When rhombohedral Y3Ir2 [R-3] is calculated with r²SCAN, the E_form is -0.82 eV per atom.

When tetragonal Ni2ZnAl [P4/mmm] is calculated with r²SCAN, the plasma frequency ω_p is 6.27 eV, the root-mean-square Fermi velocity is 5.99 ×10⁵ m/s, the ρ·λ is 7.68 ×10⁻¹⁶ Ω m², the smallest intraband plasma frequency is 6.26 eV, the ω_p,max is 6.28 eV and the ρλ along the most favorable axis is 7.63 ×10⁻¹⁶ Ω m².

When C18H18Bi2Br6S4 [P-1] is calculated with r²SCAN+rVV10, the average electron effective mass is 1.50 mₑ.

We ran r²SCAN+rVV10 on orthorhombic C3H10N2TeZn [Pbcm] and found that its size of the Zn NMR quadrupolar coupling C_Q is 6.83 MHz, its highest Zn NQR frequency is 1.98 MHz, its Te-site V_zz is -17.6 ×10²¹ V/m² and its asymmetry parameter of the electric field gradient at Te is 0.71.

When rhombohedral Sn5Se3Te2 [R-3m] is calculated with r²SCAN, the E_form is -0.34 eV per atom.

We ran r²SCAN+U on AmV(PO4)2 [C2/m] and found that its unsigned on-site spin magnetic moment (Am, w/ SOC) is 5.38 μ_B and its unsigned on-site spin magnetic moment (V, w/ SOC) is 1.51 μ_B.

We ran rVV10 on monoclinic TiSn2Se6 [C2/m] (remark: without LO-TO splitting) and found that its highest optical phonon frequency at Γ is 243 1/cm.

When Ca3PN (Pm-3m) is measured, the volume is 21.16 Å³/atom (diffraction). We ran AFQMC on the volume (with the RPA's size correction and r²SCAN's curve) on Ca3PN [Pm-3m] and found that its auxiliary-field QMC bulk modulus B is 66.1 GPa and its V_AFQMC is 20.95 A^3/atom.